Calculated properties

Sr$_{2}$BaF$_{6}$ (space group No. 139) was studied in DFT-r2SCAN (remark: without LO-TO splitting), where its maximum zone-center phonon frequency (no LO-TO splitting) equals 357 cm⁻¹.

rock-salt aluminium nitride (under biaxial strain of +1.2% in the (001) plane) was studied in DFT-PBEsol (remark: without LO-TO splitting), where its maximum zone-center phonon frequency (no LO-TO splitting) equals 507 cm⁻¹. In the lab, AlN (F-43m) shows a highest zone-centre phonon of 646 cm⁻¹ (film, infrared spectroscopic ellipsometry).

copper silicofluoride (space group No. 148) was studied in PET-OMat-S (machine-learned potential) (remark: without LO-TO splitting), where its maximum zone-center phonon frequency (no LO-TO splitting) equals 659 cm⁻¹.

Within DFT-PBEsol, GeSe2O6 (space group P21/c) (+1% biaxial strain in the (100) plane) (remark: without LO-TO splitting) is found to have a maximum zone-center phonon frequency (no LO-TO splitting) of 815 cm⁻¹.

trirutile-type magnesium ditantalate (-1.6% uniaxial strain parallel to [110]) was studied in DFT-HSE06 (remark: without LO-TO splitting), where its maximum zone-center phonon frequency (no LO-TO splitting) equals 917 cm⁻¹.

Ga$_{4}$GeAs$_{2}$Se (space group No. 121) (keeping the Ga$_{4}$GeSb$_{2}$Se lattice) was studied in DFT-PBEsol (remark: without LO-TO splitting), where its maximum zone-center phonon frequency (no LO-TO splitting) equals 246 cm⁻¹.

Within DFT-r2SCAN, InScN$_{2}$ (space group No. 141) (5 GPa) (remark: without LO-TO splitting) is found to have a maximum zone-center phonon frequency (no LO-TO splitting) of 539 cm⁻¹.

IrAuIn2 (space group Fm-3m) was studied in BEEF-vdW (remark: without LO-TO splitting), where its maximum zone-center phonon frequency (no LO-TO splitting) equals 134 cm⁻¹.